YAgO3 in Pbcm by r²SCAN → conduction-band density-of-states effective mass 7.7 m_e, effective density of states in the conduction band at 300 K 5.4e+20 cm^-3, energy distance from the lowest conduction band to the next 0.00 eV, m_h* 2.8 m_e, valence-band density-of-states effective mass 4.5 m_e, effective density of states in the valence band at 300 K 2.4e+20 cm^-3
CrNb2W in P4/mmm by r²SCAN → formation energy from the elements 0.10 eV per atom
amorphous FeZrB (atomic ratio Fe:Zr:B = 61:8:31) by r²SCAN (remark: a learned potential made the glass) → constant-volume specific heat (harmonic approximation, 500 K) 0.515 J/(g K), constant-volume specific heat (harmonic approximation, 600 K) 0.526 J/(g K)
CaCrOTe in Pmn21 by HSE → theoretical electronic band gap 0.00 eV
6H-silicon carbide in P6_3mc, Si-site B, 2b position, fractional coordinates 1/3, 2/3, 0.17 by DD-RSH-CAM (remark: further charges may be stable) → zero-phonon energy for electron capture at a centre of charge 0 2.50 eV, reorganisation energy λ for electron capture by a centre of charge 0 1.23 eV, mean phonon energy E_ph for capture of an electron by the 0 charge state 59 meV, HR factor S, lower limit (e⁻ capture, charge state 0) 20.8, classical barrier for nonradiative electron capture in the 0 charge state 0.33 eV, luminescence peak if a centre of charge 0 captures an electron radiatively 1.28 eV
BaCl6PuTl in P-31c by HSE → theoretical electronic band gap 3.59 eV
Co2FeNi in I-4m2 by r²SCAN → V_zz(Fe) 0.40 ×10²¹ V/m², η of the EFG at Fe 0.00, V_zz(Ni) -0.19 ×10²¹ V/m², η of the EFG at Ni 0.00, absolute value of eQV_zz/h at the nickel nucleus 0.747 MHz, highest pure quadrupole resonance frequency of nickel 0.373 MHz
GeNa2S5Zr in Cmc2_1 by r²SCAN → m_h* (∥ a) 0.44 m_e, c-axis hole mass m_h,c 36 m_e
LaY2Te4 in Cmcm by r2SCAN+rVV10 → formation energy from the elements -1.73 eV per atom
Hg2InCl in Cmcm by r2SCAN+rVV10 → occupation n_5d per Hg atom 10, occupied Hg 5d band centre relative to E_F -7.21 eV, occupation n_5s per In atom 1.8, occupied In 5s band centre relative to E_F -3.88 eV, occupation n_5p per In atom 1.2, occupation n_3p per Cl atom 5.4
platinum digermanide (PtGe2) in Pnnm, uniaxially strained by +3.6% along [001] by r²SCAN → cell parameter a 5.696 Å, b 6.189 Å, cell parameter along the c axis 3.063 Å, density 10.47 g/cm3, average nearest-neighbor distance 2.509 Å, shortest Ge nearest-neighbour distance 2.506 Å [observed: PtGe2 (Pnnm): a = 5.779, b = 6.197, c = 2.914 Å (diffraction, on the paper's own axes)]
InCrTaO6 in P42nm by r2SCAN+U → ratio of bulk to shear moduli (K/G) 2.83, speed of longitudinal sound waves 6.65 km s⁻¹, transverse acoustic velocity 3.26 km s⁻¹, average sound speed v_avg 3.66 km s⁻¹, characteristic Debye temperature Θ 486 K, glass limit of κ_lat 1.5 W/mK